DFT results

formula	symmetry	case	theory	remark	result	expt.
In2SnGeTe4	P2/m, #10	-	SevenNet-l3i5 (machine-learned potential)	-	B0 39 GPa	-
Ti2CN	P4/mmm, #123	dilute Sr_Ti	r2SCAN meta-GGA	-	solution enthalpy at the solid solubility limit 4.32 eV; ΔV 13.6 Å³ per solute atom	-
alpha-Al4SiC4	-	V_C, 2b site (1/3, 2/3, 0.98)	r2SCAN with HSE06 band edges	further charges may be stable	zero-phonon line energy E_ZPL for capture of a hole by the defect with charge +1 1.50 eV; relaxation energy for hole capture in charge state +1 0.42 eV; mean phonon energy ħω for hole capture at q = +1 66 meV; lower limit of the Huang-Rhys parameter for hole capture at q = +1 6.4; classical nonradiative hole-trapping barrier (defect charge +1 before capture) 0.68 eV; peak emission energy Eem for hole capture at charge +1 (if radiative) 1.07 eV	-
LiAgUCl6	P-31c, #163	-	r2SCAN+U	-	formation energy relative to the convex hull 4 meV/atom; density ρ 4.11 g/cm³	-
rhombohedral GaF3	-	-	r2SCAN meta-GGA	-	shear modulus of elasticity 50.7 GPa; elastic modulus 110 GPa; Poisson's ratio 0.08; density ρ 4.57 g/cm³; incompressibility K 36.8 GPa; universal anisotropy index (5G_V/GR + KV/KR − 6) 2.5	density 4.47 g/cm³ (298 K), bulk modulus 28 GPa (powder, angle-dispersive X-ray diffraction up to 10 GPa)
TaVB4	P6/mmm, #191	-	r2SCAN meta-GGA	-	cell volume per atom 8.5 Å3/atom	-
SrAl4S7	Pmn21, #31	-	r2SCAN meta-GGA	-	effective mass of electrons 0.60 m0	-
WAlB	Cmcm, #63	-	r2SCAN+rVV10	-	magnetization M 0.00 μB per atom	-
Rb2TbScTe4	P2/m, #10	Mg_Tb	r2SCAN+rVV10 with HSE06 band edges	further charges may be stable	number of unpaired spins in the 0 charge state (4f electrons not counted) 1; number of unpaired spins in the -1 charge state (4f electrons not counted) 0.00	-
VNi6	R-3m, #166	-	r2SCAN meta-GGA	-	V 3d projected DOS at the Fermi level (states/eV per V atom) 1.12; Ni 3d projected DOS at the Fermi level (states/eV per Ni atom) 0.77	-
Nb7Fe6B8	P6/m, #175	-	r2SCAN meta-GGA	-	shear modulus of elasticity 175 GPa; elastic modulus 420 GPa; Poisson's ratio 0.20; density ρ 7.78 g/cm³; incompressibility K 233 GPa; universal anisotropy index (5G_V/GR + KV/KR − 6) 0.08	-
MnFeSn4	P4/nbm, #125	-	r2SCAN meta-GGA	-	formation energy per atom 0.07 eV per atom	-
TaTiNb2Zn12	I4/mmm	-	r2SCAN meta-GGA	-	D(E) averaged from about 0.4 eV below to about 0.4 eV above EF 0.417 states/eV per atom; TaNbZn6–TiNbZn6 mixing energy (P4/mmm endmembers as reference) -3.749 meV/atom	-
BaLaAgTe2S	Cmcm, #63	-	r2SCAN with spin–orbit coupling	-	spin splitting ΔEVB 0.00 meV; spin-splitting coefficient αVB 0.00 eV Å; conduction-band spin splitting 0.00 meV; conduction band spin splitting parameter αc 0.00 eV Å	-
amorphous Si3N4	-	interstitial Ru, mean over sites	HSE06 hybrid DFT	this method missed its lab check in oxides; a learned potential made the glass; often inside a band	ε_vert(+2→+3) − E_VBM -0.75 eV; vertical (Franck–Condon) +2 → +3 transition level below the CBM 4.91 eV	-
MoIr2	Pnma	-	r2SCAN meta-GGA	-	imaginary part of the dielectric constant due to interband transitions at 0.5 eV 112; imaginary part of the dielectric constant due to interband transitions at 0.75 eV 71; imaginary part of the dielectric constant due to interband transitions at 1 eV 46; imaginary part of the dielectric constant due to interband transitions at 1.25 eV 41; imaginary part of the dielectric constant due to interband transitions at 1.5 eV 44; imaginary part of the dielectric constant due to interband transitions at 2 eV 42	-
Ba2LaCu2NbO8	Ima2, #46	-	r2SCAN+U	-	calculated electronic band gap 1.14 eV	-
Be2F3I	Cm, #8	-	PET-MAD-S 1.6+D3(BJ) (machine-learned potential)	-	lowest optical-branch frequency at the BZ center (negative for an imaginary mode) 64.15 1/cm	-
LaPd6Si4	P-6m2, #187	-	r2SCAN meta-GGA	-	C11 236 GPa; C12 133 GPa; C13 130 GPa; C33 228 GPa; C44 56.1 GPa	-
Mg3In4Ga	C2/m, #12	-	r2SCAN meta-GGA	-	Vzz at the Ga nucleus -8.28 ×10²¹ V/m²; η of the EFG at Ga 0.19; magnitude of the Ga quadrupole coupling constant 34.2 MHz; highest Ga NQR frequency 17.2 MHz	-
chalcopyrite AgGaS2	I-42d	-1.6% biaxial strain in the (100) plane	HSE06 hybrid DFT	-	calculated Eg^dir 2.317 eV; hole effective mass mh* harmonically averaged over directions 0.574 m0; energy difference ΔE with respect to the unstrained lattice 2.613 meV/atom; mean in-plane stress σ∥ (positive = tensile) -1.126 GPa	unstrained AgGaS2 (chalcopyrite, I-42d): band gap 2.69 eV (300 K, direct)
ZrCr5P3	P21/m, #11	-	r2SCAN meta-GGA	-	formation energy per atom -0.61 eV per atom	-
LaV2Al20	Fd-3m	(111) surface, ending in 3 Al over VAl3 and, on the other side, ending in La over 3 Al	r2SCAN meta-GGA	-	γ_avg 1.09 J/m²; average tensile surface stress (τ11 + τ22)/2 2.5 N/m	-
Ta4Nb3Mo2	P-1, #2	-	r2SCAN meta-GGA	-	total DOS at the Fermi energy calculated with SOC 1.03 per eV per atom	-